| formula | space group | system | theory | result | expt. |
|---|---|---|---|---|---|
| Cl4 F2 Sn1 Tl2 | C2/m | - | r2SCAN+rVV10 | ΔE_hull 19 meV per atom; cohesive energy of the solid 3.37 eV per atom; density 5.38 g/cm³; ΔE_f with SOC -1.639 eV per atom | - |
| BaB2Se4 | Cccm | Eu on Ba's site, in the growth that favours it most | r2SCAN+rVV10 with HSE06 band edges | formation energy in the +1 charge state with the Fermi level at the valence band maximum -0.18 eV; formation energy in the 0 charge state with the Fermi level at the valence band maximum 0.24 eV | - |
| dicesium carbonate | P2₁/c | - | LAK | volume per atom 21.2 Å^3/atom | volume 21.21 Å³/atom (diffraction) |
| Nb1 Pt12 Zn3 | P4/mmm | - | DFT-r2SCAN | nearest-neighbour bond length d(Pt–Zn) 2.72 Å; nearest-neighbour spacing d(Pt–Pt) 2.75 Å; nearest-neighbour bond length d(Nb–Pt) 2.77 Å | - |
| H5 K4 O16 P1 S3 | P1 | - | DFT-r2SCAN | bulk-to-shear modulus ratio 1.93; longitudinal wave speed c_L 4.38 km/s; transverse sound velocity 2.43 km/s; Debye-averaged speed of sound 2.70 km/s; T_D 339 K; κ_ph,min 0.91 W/(m K) | - |
| Na₂S₄O₆·2H₂O | C2 | - | DFT-r2SCAN | elastic shear modulus 9.8 GPa; tensile modulus 25.2 GPa; Poisson's ratio 0.28; density 2.12 g/cm³; incompressibility K 16.3 GPa; A^U 1.6 | - |
| N1 Ti1 V1 | P4/nmm | (110) slab | DFT-r2SCAN | E_surf 2.24 J/m2 | - |
| Ca1 Mo1 Ni1 O9 P2 | Pnma | - | r2SCAN+U shifted to the HSE06 gap | theoretical E_onset − E_g 0.10 eV; lowest photon energy with direct absorption coefficient α_dir ≥ 10 μm⁻¹ 3.91 eV; absorption coefficient at 589 nm from direct transitions 0.091 per μm; ideal PCE at 0.5 μm absorber thickness (direct transitions only) 9.9 % | - |
| P4/nmm BiOI(001) on Cmc21 SrBi2Ta2O9(100) | - | - | r2SCAN+rVV10 | W_sep 0.259 J/m2; closest atomic contact across the interface 3.34 Å; interface dipole barrier -0.457 eV | - |
| Cr1 O6 Sc1 Te1 | P-31c | - | r2SCAN+SOC | magnetocrystalline anisotropy constant 0.095 MJ/m³; magnetocrystalline energy 0.060 meV per magnetic atom | - |
| Bi1 In1 S3 | Cmc2₁ | - | HSE06+D3(BJ) | wavenumber of the lowest-lying optical phonon at the Brillouin zone centre (negative if imaginary) 18.76 cm^-1 | - |
| Nb1 Ni2 S3 | P2₁/m | - | r2SCAN+rVV10 | main component V_zz of the EFG tensor at Nb -5.88 ×10²¹ V/m²; η of the EFG at Nb 0.58; magnitude of the Nb quadrupole coupling constant 45.5 MHz; highest ν_NQR(Nb) 7.37 MHz | - |